Simulation summary

formula; space group; method; bulk modulus B_0 [GPa]; measured
CrSeS; P-3m1; r2SCAN+rVV10; 40; -
LaFe₂Al₉; I4₁/amd, no. 141; DFT (r2SCAN); 87; -
NbPd₉Ag₂; P4/mmm, no. 123; DFT (r2SCAN); 171; -
CsBa₃(CN₂)(N₃)F₄; P2₁2₁2, no. 18; r2SCAN+rVV10; 44; -
rock-salt americium(II) oxide; -; DFT (r2SCAN); 117; -
tetragonal CsPb₂Br₅; -; HSE06+D3, Reuss's bound, as under hydrostatic pressure; 17; bulk modulus = 11.5 GPa (tetragonal layered, high-pressure diffraction)
CaNi₂Al₂; P4/nmm, no. 129; DFT (r2SCAN); 92; -
La₂Co₅Si₄; Fmmm, no. 69; DFT (r2SCAN); 126; -
Pd₅AlGe; P4/mmm, no. 123; DFT (r2SCAN); 171; -
Sr₃MnTiO₇; I4mm, no. 107; DFT (r2SCAN); 154; -
Na₃Li₂Fe₃Zr₂Ti₂O₁₅; P321, no. 150; DFT (r2SCAN); 110; -
cesium strontium trifluoride (CsSrF₃); Pm3̄m, no. 221; DFT (r2SCAN); 45; -
Sc₅HfNi₆; Immm, no. 71; DFT (r2SCAN); 122; -
ordered Ta₀.₅Nb₁.₅InC; P3m1, no. 156; DFT (r2SCAN); 173; -
Ca₆PdO₈; Fm3̄m, no. 225; DFT (r2SCAN); 113; -
SrBe₃O₄; P6̄2c, no. 190; DFT (r2SCAN); 148; -